DFT results

| Formula | Symmetry | System | measured | Method | Remark | Result |
|---|---|---|---|---|---|---|
| LiSnBi | No. 216 | wavelength: 250, thickness: 10 | - | r²SCAN | - | a* (+ red, − green) 0.00; b* value 1; C* value in CIELAB colour space 1; integrated solar absorptance A$_{sol}$ of an optically flat surface 6 %; daylight transmittance at a film thickness of 10 nm 31 %; spectral width of the hyperbolic region 0.00 eV |
| WVO4 | P21 | - | - | LDA | - | near-Fermi-level density of states (DOS, window half-width ≈ 0.4 eV) 0.442 states/eV per atom |
| Ca$_{4}$LaSb$_{4}$ | No. 182 | - | - | r²SCAN+rVV10 | - | density ρ 4.72 g/cm^3; E$_{hull}$ (compound itself excluded from the hull) 163 meV atom⁻¹; energy of cohesion 3.81 eV/atom; density of states at the Fermi level 0.45 per eV per atom |
| zinc silicon nitride (ZnSiN$_{2}$) | No. 160 | - | - | SevenNet-l3i5+D3(BJ) (machine-learned potential) | - | heat of formation -0.6 eV/atom |
| HfTaTi$_{2}$N$_{4}$ | No. 119 | - | - | r²SCAN | - | lowest optical-branch frequency at the BZ center (negative for an imaginary mode) 136.3 cm^-1 |
| hcp cadmium metal | No. 194 | - | - | GGA-PBE | - | lowest optical-branch frequency at the BZ center (negative for an imaginary mode) 33.71 cm^-1 |
| Bi4CuCoO8 | P-1 | - | - | r²SCAN+U | the magnetic order is undecided | site magnetic moment (max.) 2.50 μB; magnetization 0.00 T; energy gain of the FM state over the most stable alternative spin configuration -96 meV per magnetic atom |
| Lu$_{6}$MnSb$_{2}$ | No. 189 | - | - | r²SCAN | - | cell volume per atom 26 Å^3/atom |
| TiWO$_{4}$ | No. 12 | - | - | r²SCAN | - | heat of formation -2.7 eV/atom |
| diplatinum silicide (Pt$_{2}$Si) | No. 139 | +3% biaxial strain in the (001) plane | - | PET-MAD-S 1.6 (machine-learned potential) | doubtful | strain energy per atom 18.56 meV atom⁻¹; average in-plane stress (tensile positive) 7.280 GPa |
| Be3VN3 | P-6m2 | - | - | r²SCAN | - | density ρ 3.95 g/cm^3; E$_{hull}$ (compound itself excluded from the hull) 41 meV atom⁻¹; energy of cohesion 5.56 eV/atom |
| half-Heusler ScRhTe | - | temperature: 300, carriers: electrons, doping: 19 | - | r²SCAN | - | AMSET-calculated n-type mobility at 300 K along the axis with the second-highest mobility 118 cm2/V·s; σ (AMSET, n$_{e}$ = 10¹⁹ cm⁻³, T = 300 K) 182 S/cm; electron deformation potential 2.1 eV; electronic relative permittivity ε$_{el}$ provided to AMSET 15.1; low-frequency dielectric constant used as input to AMSET 20.3; polar phonon effective energy ħω_eff 29 meV |
| ordered Mg$_{0.5}$Cd$_{0.5}$Cl$_{2}$ | No. 12 | 2D form, 1 layer | - | r²SCAN | - | CBM depth below vacuum 3.4 eV |
| CsFeO2 | I-42d | - | CsFeO2 (Pbca): ordered moment = 3.9 μB (for Fe, neutron powder diffraction) | r²SCAN | - | site magnetic moment (max.) 3.48 μB; magnetization 0.00 T; energy gain of the FM state over the most stable alternative spin configuration -487.5 meV per magnetic atom |
| TiMnCo | Imma | - | - | GGA-PBE | - | site magnetic moment (max.) 1.42 μB; magnetization 0.00 T; abs((N_↑ − N_↓)/(N_↑ + N_↓)) at E$_{F}$ 0.0 %; energy gain of the FM state over the most stable alternative spin configuration -26 meV per magnetic atom |
| potassium pentafluoroaluminate (K$_{2}$AlF$_{5}$) | No. 123 | - | - | r²SCAN+rVV10 | - | net magnetization 0.0 Bohr magnetons per atom |
| cadmium pyroborate (Cd$_{2}$B$_{2}$O$_{5}$) | No. 2 | - | volume = 11.68 Å³/atom (293 K, diffraction) | r²SCAN | - | cell volume per atom 12 Å^3/atom |
| lithium rhodanide (LiSCN) | No. 63 | - | - | r²SCAN, of the electrons alone, at long wavelengths | - | birefringence 0.325; n 1.680 |
| ordered NiAl$_{0.5}$In$_{2.5}$ | No. 10 | - | - | PET-OMat-S (machine-learned potential) | - | heat of formation 0.1 eV/atom |
| Ti$_{2}$CuIn | No. 139 | - | - | GGA-PBEsol | without LO-TO splitting | highest optical phonon frequency at Γ 279 cm^-1 |
| Ca2GaTaO6 | P21/c | - | - | GW (G0W0@r²SCAN) | - | theoretical electronic band gap 6.7 eV |
| Bi3SbTe6 | R3m | -2.4% biaxial strain in the (0001) plane | - | PBE+D3 | - | theoretical electronic band gap 0.3 eV |
| GdSb2O4Cl | P4/mmm | - | - | r²SCAN+rVV10 | - | density ρ 6.64 g/cm^3; E$_{hull}$ (compound itself excluded from the hull) 32 meV atom⁻¹; energy of cohesion 5.05 eV/atom |
| KCu3S3 | Fmmm | - | - | r²SCAN+rVV10 | - | cell volume per atom 20 Å^3/atom |
| ScZrGe | No. 139 | - | - | r²SCAN | - | heat of formation -0.7 eV/atom |
| CdCr$_{2}$Te$_{4}$ | No. 227 | - | - | r²SCAN fit to orders | - | magnon bandwidth from energy mapping 95 meV; paramagnetic Curie temperature θ$_{p}$ by total-energy mapping of magnetic orders 350 K; magnon stiffness by total-energy mapping analysis 84 meV Å² |
| rhombohedral BaBiO3 | R-3 | - | volume = 16.58 Å³/atom (diffraction) | r²SCAN+rVV10 | - | cell volume per atom 16 Å^3/atom |
| Ag$_{2}$InGe | No. 123 | - | - | r²SCAN+rVV10+SOC | - | heat of formation 0.1 eV/atom |
| BaPd$_{4}$Ge$_{4}$ | No. 127 | - | - | r²SCAN | - | density ρ 7.86 g/cm^3; E$_{hull}$ (compound itself excluded from the hull) 53 meV atom⁻¹; energy of cohesion 4.30 eV/atom; density of states at the Fermi level 0.30 per eV per atom |
| NaInSe$_{2}$ | No. 166 | - | - | r²SCANh | - | theoretical electronic band gap 2.0 eV |
| zinc-blende BP | F-43m | - | band gap = 2.0 eV (300 K) | GW (G0W0@PBE) | - | theoretical electronic band gap 1.9 eV |
| ScNi$_{4}$Sb | No. 216 | - | - | r²SCAN | - | theoretical electronic band gap 0.0 eV |